BaMg2MnTe4 in Cmcm was studied in r2SCAN+rVV10, where its enthalpy of formation equals -1.1 eV/atom. The point defect Co<sub>Mg</sub> in MgHgSe<sub>2</sub> in P3m1, trigonal (at the chemical potential limit most favorable to the defect) was studied in r2SCAN+rVV10 with HSE06 band edges, where its midgap formation energy equals 0.24 eV. Within r2SCAN meta-GGA, Ba<sub>2</sub>IrTaO<sub>6</sub> in Fm-3m, cubic (at T = 300 K) is found to have a cubic anharmonicity of the forces at classical thermal amplitudes as a percentage of the harmonic term of 15, a % of heat-carrying phonon scattering from 4ph processes of 5 and a coherence contribution to lattice thermal conductivity in percent of 3. Within DFT-LDA, SrZn2Ge2 in P-3m1 is found to have a DOS within ~0.2 eV of E<sub>F</sub> of 0.524 states/eV per atom. Within rVV10, As<sub>5</sub>P<sub>3</sub> in P1, triclinic (P1 ordering, 58% unlike pairs) (remark: doubtful: the gap is so narrow that the bands may be crossed or inverted) is found to have a computed lowest direct band-gap energy E<sub>dir</sub> of 0.094 eV. an InAs<sub>0.1875</sub>Sb<sub>0.8125</sub>/InSb heterostructure, coherently strained to (001)-oriented InAs<sub>0.1875</sub>Sb<sub>0.8125</sub> was studied in HSE06 with spin–orbit coupling (remark: a layer has next to no gap), where its band offset CBM(InSb) − CBM(InAs<sub>0.1875</sub>Sb<sub>0.8125</sub>) equals 0.237 eV, its band offset VBM(InAs<sub>0.1875</sub>Sb<sub>0.8125</sub>) − VBM(InSb) equals -0.119 eV, its computed energy gap of InAs<sub>0.1875</sub>Sb<sub>0.8125</sub> equals -0.016 eV and its computed energy gap of InSb equals 0.102 eV. Within rVV10, GaBr<sub>2</sub>Cl in P1, triclinic is found to have a volume per atom of 27 Å³/atom. MgGa in Pmma was studied in r2SCAN meta-GGA, where its average Bader charge of Mg equals 1.52 e and its average Bader charge of Ga equals -1.52 e. Within HSE06 with spin–orbit coupling, holes in PbSO<sub>3</sub> in P2<sub>1</sub>/m, monoclinic is found to have a peak thermoelectric power factor per relaxation time at 300 K of 7.6 ×10¹⁰ W/(m K² s), a peak thermoelectric power factor per relaxation time at 600 K of 20 ×10¹⁰ W/(m K² s) and a peak thermoelectric power factor per relaxation time at 900 K of 34 ×10¹⁰ W/(m K² s). Within r2SCAN meta-GGA, LaNi<sub>2</sub>GaAs in P4/nmm, tetragonal is found to have a La-5d N(E<sub>F</sub>) per eV per La atom of 0.56, a La-4f N(E<sub>F</sub>) per eV per La atom of 0.083, a Ni-3d N(E<sub>F</sub>) per eV per Ni atom of 0.61, a Ga-4s N(E<sub>F</sub>) per eV per Ga atom of 0.030, a Ga-4p N(E<sub>F</sub>) per eV per Ga atom of 0.40 and an As-4s N(E<sub>F</sub>) per eV per As atom of 0.026. Fe<sub>2</sub>GaAl in Pmmm, orthorhombic was studied in r2SCAN meta-GGA, where its computed band gap equals 0.0 eV. Within r2SCAN meta-GGA, Ca<sub>3</sub>Al<sub>2</sub>Ge<sub>3</sub> in Cmcm, orthorhombic is found to have a volume per atom of 23 Å³/atom. Within r2SCAN meta-GGA, the (11-20) surface of CaZrNi2Sb2 in R3m (6.5 Å film) is found to have a surface ionisation energy of 3.9 eV. Within r2SCAN+rVV10, InGeF<sub>5</sub> in C2/m, monoclinic is found to have an absolute value of eQV_zz/h at the germanium nucleus of 47.0 MHz and a frequency of the uppermost Ge NQR line of 7.66 MHz. a film of Al (111) on As<sub>2</sub>O<sub>5</sub> (101) was studied in r2SCAN+rVV10 with HSE06 band edges (remark: this method failed a lab check: a barrier's change between two metals on one substrate), where its E<sub>c</sub> − E<sub>F</sub> at the interface equals 0.0798 eV and its E<sub>F</sub> − E<sub>v</sub> at the interface equals 3.71 eV. Within r2SCAN meta-GGA, BaNiIr<sub>2</sub> in R3m, rhombohedral is found to have an electric field gradient (EFG) V<sub>zz</sub> at barium nuclei of -18.6 ×10²¹ V/m², an electric field gradient asymmetry η at the barium nucleus of 0.00, an absolute value of eQV_zz/h at the barium nucleus of 106 MHz, a frequency of the uppermost Ba NQR line of 53.2 MHz, an electric field gradient (EFG) V<sub>zz</sub> at nickel nuclei of 3.30 ×10²¹ V/m² and an electric field gradient asymmetry η at the nickel nucleus of 0.00. Within r2SCAN+U, FeInF<sub>6</sub> in R-3, rhombohedral is found to have an electric field gradient (EFG) V<sub>zz</sub> at iron nuclei of -0.59 ×10²¹ V/m², an electric field gradient asymmetry η at the iron nucleus of 0.01, an electric field gradient (EFG) V<sub>zz</sub> at indium nuclei of -1.01 ×10²¹ V/m², an electric field gradient asymmetry η at the indium nucleus of 0.01, an absolute value of eQV_zz/h at the indium nucleus of 18.8 MHz and a frequency of the uppermost In NQR line of 3.14 MHz. Ge<sub>3</sub>Si<sub>2</sub>O(PO<sub>4</sub>)<sub>6</sub> in P-31c, trigonal (at T = 600 K) was studied in r2SCAN meta-GGA, where its cubic anharmonicity of the forces at classical thermal amplitudes as a percentage of the harmonic term equals 17, its % of heat-carrying phonon scattering from 4ph processes equals 28 and its coherence contribution to lattice thermal conductivity in percent equals 59. cubic Na<sub>2</sub>WO<sub>4</sub> was studied in G0W0 with spin-orbit coupling, where its computed band gap equals 7.9 eV. Hf<sub>3</sub>Cu<sub>2</sub>Zn<sub>3</sub> in P-62m, hexagonal was studied in r2SCAN meta-GGA, where its R(450 nm) equals 55 %, its R(550 nm) equals 57 %, its R(633 nm) equals 61 % and its R(650 nm) equals 61 %. Ca<sub>5</sub>TeSe<sub>4</sub> in Immm, orthorhombic was studied in optB86b-vdW, where its m<sub>h</sub>* (harmonic average over directions) equals 0.411 m₀. Within r2SCAN meta-GGA, the (100) surface of scottyite (BaCu<sub>2</sub>Si<sub>2</sub>O<sub>7</sub>) (terminated by O over half a layer of Ba<sub>2</sub>Si<sub>4</sub>, 2 O and 2 O) is found to have an offset of occupied surface levels above the VB edge of 0.19 eV, an onset of empty surface states below the bulk CB edge of 0.40 eV and an isotropic part of the surface stress tensor (positive for tension) of 0.7 N/m. Within HSE06 hybrid DFT, CaFe<sub>2</sub>AsN in Cmcm, orthorhombic is found to have a computed band gap of 0.0 eV. Ba3In2Sb4 in Pnnm was studied in r2SCAN+rVV10, where its C<sub>44</sub> equals 35.1 GPa, its C<sub>55</sub> equals 19.9 GPa and its C<sub>66</sub> equals 14.5 GPa. Within r2SCAN meta-GGA, Cu<sub>2</sub>HgSiSeTe<sub>3</sub> in Cm, monoclinic ((100) in-plane biaxial strain of +3%) is found to have a distance from Hg to its farthest first-shell neighbor of 2.872 Å and a (100) out-of-plane strain of -1.844 %. Ag<sub>6</sub>Au<sub>2</sub>Sb in Immm, orthorhombic was studied in r2SCAN meta-GGA, where its Ag-4d N(E<sub>F</sub>) per eV per Ag atom equals 0.044, its Au-5d N(E<sub>F</sub>) per eV per Au atom equals 0.069, its Sb-5s N(E<sub>F</sub>) per eV per Sb atom equals 0.055 and its Sb-5p N(E<sub>F</sub>) per eV per Sb atom equals 0.40. ZnSe (110)/MoO<sub>3</sub> (100) was studied in r2SCAN+rVV10, where its work of separation per unit area equals 0.299 J m-2, its shortest interfacial contact distance equals 2.14 Å and its interfacial dipole equals -0.791 eV. Within AM05, α-Mg<sub>3</sub>Bi<sub>2</sub> in P-3m1, trigonal is found to have a bulk modulus B of 39 GPa. In the lab, it shows a bulk modulus of 38.4 GPa (resonant ultrasound spectroscopy). Ba<sub>2</sub>AuGaP in P2<sub>1</sub>/m, monoclinic was studied in r2SCAN+rVV10, where its Ba-5d N(E<sub>F</sub>) per eV per Ba atom equals 0.54, its Au-5d N(E<sub>F</sub>) per eV per Au atom equals 0.062, its Ga-4s N(E<sub>F</sub>) per eV per Ga atom equals 0.051, its Ga-4p N(E<sub>F</sub>) per eV per Ga atom equals 0.36 and its P-3p N(E<sub>F</sub>) per eV per P atom equals 0.13. C<sub>2</sub>H<sub>6</sub>ONCl in P2<sub>1</sub>/m, monoclinic was studied in r2SCAN+rVV10, where its enthalpy of formation equals -0.6 eV/atom. Within HSE06 hybrid DFT, N on Sb's site in TaRuSb in F-43m is found to have an ε(3-/4-) − E<sub>v</sub> of 1.14 eV and an E<sub>c</sub> − ε(3-/4-) of 0.16 eV. a CsCl-type CaCd(110) slab was studied in r2SCAN meta-GGA, where its workfunction equals 3.2 eV.